Computed values

* crystalline Ti₃Nb/a-ZrO₂ stack, with 4.5 interfacial O atoms per nm²: r2SCAN with HSE06 band edges (remark: a learned potential made the glass; doubtful) hole barrier 4.255 eV
* rhombohedral Ge₃Pb₂ (#166): PET-MAD-S 1.6 (machine-learned potential) (remark: doubtful: it relaxed to a cell whose proportions differ from the given one's by over 8%) lowest optical phonon at the zone centre (negative if imaginary) 21.05 cm⁻¹
* distorted rutile MoO₂: optB86b-vdW formation energy -2.1 eV per atom; vs experiment: formation enthalpy = -590 kJ/mol (monoclinic, 298 K)
* hexagonal NiSn (#191): HSE03 volume 17 Å³ per atom; vs experiment: NiSn (P63/mmc): volume = 18.18 Å³/atom (diffraction)
* orthorhombic HgSe (#62): r2SCAN+rVV10 electron mass (along b) 0.075 m_e, electron mass (along c) 0.18 m_e, electron mass (along a) 0.75 m_e; vs experiment: HgSe (sphalerite, F-43m): electron mass = 0.029 m_e; HgSe (zinc blende, F-43m): electron mass = 0.03 m_e
* SbSeI (Pnma), at 600 K: r2SCAN+rVV10 lattice thermal conductivity 0.66 W/(m K), isotopically pure lattice thermal conductivity 0.66 W/(m K), lattice thermal conductivity in 100 nm grains 0.60 W/(m K), lattice thermal diffusivity 0.51 mm²/s, isochoric heat capacity 1.29 MJ/(m³ K), heat capacity weighted anharmonic linewidth percent of frequency 7.0
* orthorhombic CZr₃ (#71): SCAN+rVV10 density of states within about 0.2 eV of the Fermi level 0.827 states/eV per atom, mean Fermi velocity 2.949 10⁵ m/s
* monoclinic MgO₁₂Ru₂Sr₆ (#12): r2SCAN meta-GGA Neel temperature 101 K, mean field temperature 389 K, Curie Weiss temperature -448 K, magnon bandwidth 67 meV, fastest magnon speed 27 km/s, slowest magnon speed 2.9 km/s
* LaRhPdSi2 (I-4m2): r2SCAN meta-GGA calculated band gap 0.0 eV
* Ti3SiO (Cmcm): r2SCAN meta-GGA nearest neighbours (Ti–O) 2.05 Å, nearest neighbours (Ti–Si) 2.53 Å
* C24H40FeN2O4 (P-1): HSE06 hybrid DFT calculated band gap 4.7 eV
* tetragonal AuFePd₂ (#139): r2SCAN meta-GGA density 12.87 g/cm³, energy above competing phases 15 meV/atom, cohesive energy 4.22 eV/atom, states at Fermi level 0.39 per eV per atom
* cubic CaIn₅O₈(110) slab (#216), outermost layer a half layer of O, subsurface a half layer of In, a half layer of O and CaIn₃O₄: r2SCAN meta-GGA outer atoms move out from slab middle (O) -0.03 Å
* Sc2ZrN (Immm), (011) surface, ending in half a plane of Zr over Sc: r2SCAN meta-GGA outer atoms move out from slab middle (Zr) -0.25 Å
* tetragonal Pt₃RhSi₄Y₂ (#115): r2SCAN meta-GGA electrons per atom (filled shells, Si 3p) 2.9, band centre from the Fermi level (filled shells, Si 3p) -4.36 eV
* rhombohedral AuNa₃Te₂ (#167): r2SCAN meta-GGA volume 31 Å³ per atom